{"compound": "TaO3", "space_group": "Pm-3m", "method": "DFT-r2SCAN", "theoretical density [g/cm³]": 6.28, "energy relative to competing phases [meV per atom]": 310, "energy of cohesion [eV/atom]": 6.52, "D(E_F) [per eV per atom]": 0.39}
{"compound": "RbCu2TaS4", "space_group": "Ama2", "method": "an independent-particle absorption spectrum (r2SCAN, shifted to HSE06's gap)", "birefringence at a wavelength of 589 nm": 0.131, "RI at 589 nm": 2.40, "calculated offset of the absorption edge above E_g [eV]": 0.21}
{"compound": "GeO2 (germanium dioxide)", "space_group": "#217", "method": "DFT-r2SCAN", "magnetization M [Bohr magnetons per atom]": 0.00}
{"compound": "Hf2SSeTe2", "space_group": "Cm", "system": "sheet, 4 layers", "method": "PBE+D3(BJ)", "cleaving energy [J m⁻²]": 0.46}
{"compound": "RuLi2Si", "space_group": "#129", "method": "DFT-r2SCAN", "ΔH_f [eV/atom]": -0.46}
{"compound": "Re2MoSe4", "space_group": "#2", "method": "r2SCAN+rVV10", "cell volume per atom [Å³ per atom]": 21.1}
{"compound": "YLi3As2", "space_group": "#164", "method": "DFT-r2SCAN", "cell volume per atom [Å³ per atom]": 17.4}
{"compound": "CaMg2N2 (calcium magnesium nitride)", "space_group": "#164", "method": "DFT (LDA)", "calculated E_g [eV]": 2.19, "measured": "band gap 3.25 eV (powder, optical reflectance)"}
{"compound": "Mg(OH)2·H2O", "space_group": "#5", "method": "r2SCAN+D3", "theoretical density [g/cm³]": 2.11}
{"compound": "LaNbC2", "space_group": "P63/mmc", "method": "DFT-r2SCAN", "cell volume per atom [Å³ per atom]": 15.1}
{"compound": "V2PdS6", "space_group": "#12", "method": "r2SCAN+rVV10", "theoretical density [g/cm³]": 4.21, "energy relative to competing phases [meV per atom]": 70, "energy of cohesion [eV/atom]": 4.39, "D(E_F) [per eV per atom]": 0.15}
{"compound": "Al2Pd2Sr", "space_group": "#139", "method": "DFT-r2SCAN", "ΔH_f [eV/atom]": -0.72}
{"compound": "Mn2Li2O5", "space_group": "#2", "method": "r2SCAN+U", "remark": "the magnetic order is undecided", "magnetization M [Bohr magnetons per atom]": 0.67}
{"compound": "NiLaGeN", "space_group": "#129", "method": "DFT-r2SCAN", "remark": "the magnetic order is undecided", "largest site-resolved magnetic moment [Bohr magnetons]": 0.35, "J_s [T]": 0.00, "spin polarization ratio at the Fermi energy (absolute value) [%]": 0.0, "FM stabilisation energy against the most favourable competing order [meV per magnetic atom]": -3}
{"compound": "GaIn2N3", "space_group": "#139", "system": "lattice parameters set to Sc2GaN3 values", "method": "DFT-PBEsol", "minimum optical phonon frequency ω_min at the Γ point (imaginary modes negative) [cm^-1]": -59.87, "mean electronic dielectric constant ε_∞": 8.792, "static refractive index n(0) averaged over directions": 2.965}
{"compound": "C15 Ni2La", "method": "DFT-r2SCAN", "bulk resistivity at room temperature [μΩ-cm]": 34.3}